Values from experiment

Researchers measured Ba2Ni2ClF7 (P21/m, 24 atoms per cell, diffraction) and found that its unit cell volume is 369 Å³.
Researchers measured CsBrO4 (I41/amd, Z = 4, diffraction) and found that its unit cell volume is 490 Å³.
When SrPt2 (Fd-3m, 24 atoms per cell, powder) is measured, the unit cell volume is 470 Å³.
Researchers measured Ru2MnSi (L21, Fm-3m, 16 atoms per cell, 298 K) and found that its unit cell volume is 204 Å³.